lime (CaO), +1.6% uniaxial deformation along [111] by PBE0@PBE → computed band-gap energy 6.3 eV; vs measured: unstrained CaO (Fm-3m): band gap = 7.0 eV
rock-salt LiBr in Fm-3m by GW (G0W0@PBE) → computed band-gap energy 7.4 eV; vs measured: band gap = 7.6 eV
Ti2Mo3 in R-3m by optB88-vdW → computed band-gap energy 0.0 eV
CdSnF6 in R-3 by DD-r²SCANH with spin-orbit coupling → computed band-gap energy 9.7 eV
Rb2Be2PtSe4 in C2/m by HSE06 → computed band-gap energy 2.4 eV
AsOCl in P4/nmm by HSE06 → computed band-gap energy 2.6 eV
ScGaAlN3 in P3m1, same cell size and shape as ScInAlN3 by GW (G0W0@PBEsol) → computed band-gap energy 2.5 eV
LiAl(TeO3)2 in P21 by HSE06 → computed band-gap energy 5.5 eV
CdAlBSe4 in I-4 by r²SCAN+rVV10 → computed band-gap energy 2.6 eV
AlWC2 in P-6m2 by PBEsol → computed band-gap energy 0.0 eV
ordered In0.5Al0.5P0.5As0.5 in R3m by PBEsol → computed band-gap energy 0.8 eV
LiBeN in Pnma by an optimally tuned hybrid → computed band-gap energy 3.6 eV
GeTe3I2 in P-3m1 by r²SCAN+rVV10 → computed band-gap energy 0.9 eV
inverse perovskite LiBaF3 by GW (G0W0@PBE) → computed band-gap energy 9.9 eV; vs measured: band gap = 9.8 eV
NiSO4·4H2O in P1 by r²SCAN+rVV10 → computed band-gap energy 3.5 eV
NaHF2 in R-3m by GW (G0W0@PBEsol) → computed band-gap energy 11.6 eV